Computed values

Task: estimate the DFT-r2SCAN result for ScZr4N5 in I4/m.
Answer: volume 11.9 Å³/atom

Task: estimate the DFT-r2SCAN result for Ga2Zr in Cmcm.
Answer: volume 18.3 Å³/atom
In the lab, Ga2Zr (Cmmm) shows a volume of 17.69 Å³/atom (diffraction).

Task: estimate the DFT-PBEsol result for CGaTi2 MAX phase.
Answer: volume 13.4 Å³/atom

Task: estimate the DFT-r2SCAN result for Co2La2Mg in Cmmm.
Answer: volume 24.7 Å³/atom

Q: What does r²SCAN+rVV10 give for InV3 in P6_3/mmc?
A: The volume is 15.3 Å³/atom.

Task: estimate the DFT-r2SCAN result for cubic perovskite SrTaO3 in Pm-3m (+4.5% biaxial strain in the (110) plane).
Answer: volume 13.7 Å³/atom

Q: What does DFT-r2SCAN give for MgZr in P4/mmm?
A: The volume is 22.4 Å³/atom.

Task: estimate the DFT-PBEsol result for ordered Rb0.8Cs0.2I in Immm.
Answer: volume 50.1 Å³/atom